{"compound": "Sr2PtTiO6", "space_group": "P21/c, #14", "method": "r2SCAN", "formation energy relative to the convex hull [meV per atom]": 0.0, "cohesive energy E_c [eV per atom]": 5.69, "crystallographic density D_x [g/cm^3]": 7.06, "formation energy per atom including spin-orbit coupling [eV per atom]": -2.604}
{"compound": "Gd2OS2", "space_group": "P21/c, #14", "method": "r²SCAN and HSE06", "highest infrared-active longitudinal optical mode frequency [cm-1]": 480}
{"compound": "MnSc2O4", "space_group": "Fd-3m, #227", "method": "r²SCAN+U", "density of states effective mass for electrons [m₀]": 1.7, "N_C (300 K) [cm^-3]": 5.3e+19, "CB1–CB2 separation within the CBM spin channel [eV]": 0.00, "hole effective mass [m₀]": 3.7, "m*_DOS,h [m₀]": 14, "effective density of states in the valence band at 300 K [cm^-3]": 1.4e+21}
{"compound": "AgBiIn4Se8", "space_group": "R3m, #160", "method": "r²SCAN+rVV10", "Ag 4d contribution to N(E_F) in states per eV per Ag atom": 0.012, "Bi 6s contribution to N(E_F) in states per eV per Bi atom": 0.042, "Bi 6p contribution to N(E_F) in states per eV per Bi atom": 0.005, "In 5s contribution to N(E_F) in states per eV per In atom": 0.002, "In 5p contribution to N(E_F) in states per eV per In atom": 0.002, "Se 4p contribution to N(E_F) in states per eV per Se atom": 0.036}
{"compound": "Ba4IrGa3", "space_group": "Pmm2, #25", "method": "r2SCAN", "Ga 4p electron count per atom (filled states)": 2.8, "band center ε_4p − E_F of occupied Ga states [eV]": -1.78}
{"compound": "Sr2Cu2CoO2S2", "space_group": "I4/mmm, #139", "method": "r2SCAN", "electric field gradient V_zz at Sr [×10²¹ V/m²]": 0.85, "EFG asymmetry parameter η at the Sr site": 0.72, "magnitude of C_Q(Sr) [MHz]": 6.28, "highest nuclear quadrupole resonance frequency of strontium [MHz]": 1.00, "electric field gradient V_zz at Cu [×10²¹ V/m²]": 0.41, "EFG asymmetry parameter η at the Cu site": 0.02}
{"compound": "Ca2NF", "space_group": "Fd-3m", "method": "r2SCAN", "theoretical min. direct gap [eV]": 2.28}
{"compound": "Ca6PtAu", "space_group": "Amm2, #38", "method": "r2SCAN", "DOS at E_F with SOC [per eV per atom]": 0.69}
{"compound": "(10-1) Ni2VSn surface", "space_group": "C2/m, #12", "system": "a half layer of Ni termination above VSn", "method": "r2SCAN", "surface energy per unit area [J/m²]": 1.83}
{"compound": "FeCoP6", "space_group": "C2/m, #12", "method": "r2SCAN", "Fe 3d electron count per atom (filled states)": 6.9, "band center ε_3d − E_F of occupied Fe states [eV]": -2.01, "Co 3d electron count per atom (filled states)": 7.9, "band center ε_3d − E_F of occupied Co states [eV]": -2.15, "P 3p electron count per atom (filled states)": 3.4, "band center ε_3p − E_F of occupied P states [eV]": -4.10}
{"compound": "tin monosulfide (SnS)", "space_group": "P213, #198", "system": "temperature: 300", "method": "Boltzmann equation in PET-MAD, on a structure that the potential relaxed and DFT didn't", "relative weight of the Wigner coherence term in κ_lat at 300 K (BTE with an ML interatomic potential) [%]": 3.39, "relative weight of the four-phonon channel in the scattering of phonons that carry heat, from MLIP-based Boltzmann transport at 300 K [%]": 4.1, "mean free path above which phonons carry half of the heat at 300 K (Boltzmann transport, machine-learned potential) [nm]": 25.3, "300 K lattice thermal conductivity (LTC) along a from the Peierls–Boltzmann equation using a machine-learned potential [W/(m K)]": 2.65, "MLIP-based phonon thermal conductivity in the b direction at 300 K from Boltzmann transport theory [W/(m K)]": 2.65, "κ_L,c(300 K) from MLIP + phonon BTE [W/(m K)]": 2.65, "measured": "SnS (Pnma): thermal conductivity = 2.42 W/(m K) (single crystal, 300 K, light flash and DSC)"}
{"compound": "beta-silicon nitride", "space_group": "P63/m, #176", "system": "pair made of a carbon atom occupying a silicon lattice site and a silicon-site vacancy", "method": "HSE06", "remark": "some electrons of C_Si–v_Si(-6) may be the host's own; C_Si–v_Si(-6) may not be converged; C_Si–v_Si can rearrange into a lower defect; shallow levels aren't counted", "lowest stable q [e]": -6}
{"compound": "V2MoS6", "space_group": "C2/m, #12", "method": "r2SCAN", "remark": "The state that began with all its spins parallel has moments of quite other sizes, and lies 10 meV per spin above this order in r2SCAN+rVV10, which is far less than in the model. So its spins don't follow the model, and none of these values can be relied on", "T_MF [K]": 188, "energy width of the spin-wave spectrum [meV]": 306}
{"compound": "AuGa5Te8", "space_group": "C2", "system": "electrons", "method": "r²SCAN + spin-orbit coupling", "remark": "The undoped crystal's own electrons and holes change the coefficient by 10 μV/K or more up to 10¹⁸ per cm³ at 300 K, up to 10¹⁹ at 600 K and up to 10¹⁹ at 900 K, and the second set's often at heavier doping and lower temperature too. Those values hang on the gap, and on giving electrons and holes the same relaxation time. r2SCAN usually makes a gap too narrow. HSE06 gives these bands a gap of 0.44 eV", "Seebeck coefficient at 300 K and a carrier concentration of 1e+18 cm⁻³ [μV K⁻¹]": -240, "Seebeck coefficient at 300 K and a carrier concentration of 1e+19 cm⁻³ [μV K⁻¹]": -143, "Seebeck coefficient at 300 K and a carrier concentration of 1e+20 cm⁻³ [μV K⁻¹]": -56}
{"compound": "BaPbRuGe2", "space_group": "I4mm, #107", "method": "PBEsol+DMFT", "theoretical energy gap [eV]": 0.00}
{"compound": "Rh2AgZn3", "space_group": "P4/mmm, #123", "method": "r2SCAN", "maximum ρλ over the transport axes [×10⁻¹⁶ Ω m²]": 21.8}